Simulation summary

Sb2SeTe2, sheet, two layers, parallel, Te over Te by PBE+D3 (remark: doubtful) → E_vac − E_VBM 5.3 eV
YIr3B2 [P6/mmm] by PBE → net magnetic moment μ 0.0 Bohr magnetons per atom
orthorhombic Li₄Sr₃Sb₄ (lithium strontium antimonide) [Immm] by r2SCAN → theoretical density 4.48 g/cm^3, cohesive energy 3.03 eV per atom, density of states at the Fermi energy 0.09 per eV per atom [experimental value: density = 4.52 g/cm³ (single crystal, measured density)]
cubic Sc-Co-Al compound ScCoAl₂ [Fm3̄m] by r2SCAN → theoretical density 4.45 g/cm^3, cohesive energy 4.28 eV per atom, density of states at the Fermi energy 0.353 per eV per atom
orthorhombic As1 O2 [Pnma] by r2SCAN → formation enthalpy -1.2 eV per atom [experimental value: As2O4 (phase not stated): formation enthalpy = -189.7 kcal/mol (298 K)]
kyawthuite (BiSbO₄) [C2/c], neutral Sb_Bi, 36-atom cell by HSE06@PBE → calculated maximum bandgap in the neighbourhood of the Fermi energy 3.877 eV, calculated energy gap between occupied and unoccupied states 3.877 eV
CaF2-type PtAl₂, at 1.5 GPa by PBEsol (remark: without LO-TO splitting) → top zone-centre optical mode 304 cm-1
monoclinic Li₂NiFe₃F₁₂ (lithium nickel iron fluoride) [P2] by HSE06 → largest atomic magnetic moment 4.12 μB, saturation magnetization 0.69 T, energetic preference for ferromagnetism over the lowest-lying alternative ordering -23 meV per magnetic atom
CsLuMo2O8 [P-3m1] by r2SCAN → cell volume per atom 21 Å³/atom
triclinic C1 K1 O3 [P1̄] by PBEsol → calculated Eg 4.4 eV
CaGa2Cl6 [R-3] by r2SCAN+rVV10 → net magnetic moment μ 0.0 Bohr magnetons per atom
B1 CaS, -1.2% uniaxial strain along [001] by PBE+D3(BJ) → cell volume per atom 22 Å³/atom [experimental value: unstrained CaS (Fm-3m): volume = 23.03 Å³/atom (diffraction)]
NaInI₄ (sodium indium iodide), atomically thin sheet by PBEsol → average distance from each atom to its closest neighbor 2.939 Å, distance between the outermost atomic planes 3.458 Å, lattice constant a 4.281 Å, b 7.700 Å, mean bond length between the In site and its 6 nearest neighbours 2.941 Å
orthorhombic As1 N1 Sr3 [Pnma] by HSEsol → calculated minimum direct band gap 1.60 eV, theoretical density 4.58 g/cm^3, energy relative to competing phases -87 meV atom⁻¹
orthorhombic Gd-Zn compound GdZn₂ [Imma] by PBE → net magnetic moment μ 2.5 Bohr magnetons per atom
rhombohedral ordered Sc₀.₅In₀.₅N [R3̄m] by PET-OMat-S+D3(BJ) (machine-learned potential) → formation enthalpy -1.0 eV per atom
cubic V₂O₅ (vanadium oxide) [I2₁3] by HSE06 → calculated minimum direct band gap 4.61 eV [experimental value: V2O5 (Pmmn): smallest direct gap = 2.3 eV (powder, diffuse reflectance)]
monoclinic S1 Se1 Zr1 [C2/m], atomically thin sheet, 2 layers by r2SCAN+D3(BJ) → energy of cleavage 0.3 J m-2
tetragonal MgZn₂Se₃ (magnesium zinc selenide) [I4̄m2] by PET-OMAD-S (machine-learned potential) → bulk modulus B0 56 GPa
cubic NaH (sodium hydride) [Fm3̄m] by PBEsol → bulk modulus B0 24 GPa [experimental value: bulk modulus = 19 GPa (NaCl)]
hexagonal Ca-Cd compound CaCd₃ [P6₃/mmc] by r2SCAN → formation enthalpy -0.3 eV per atom [experimental value: CaCd3 (phase not stated): formation enthalpy = -30 kcal/mol (298 K)]
Cs2Na3(CN2)2(N3) [Cm] by PBEsol → cell volume per atom 16 Å³/atom
monoclinic Fe₂O₃ (iron oxide) [C2/m] by r2SCAN+U → saturation magnetization 0.27 T [experimental value: Fe2O3 (γ, Fd-3m): saturation magnetisation = 0.5 T (powder, acicular recording particles, rounded value)]
D019 MoRh3 [P63/mmc] by PBEsol → square-wire resistivity ρ (w = 8 nm, T = 300 K) 24.4 uOhm cm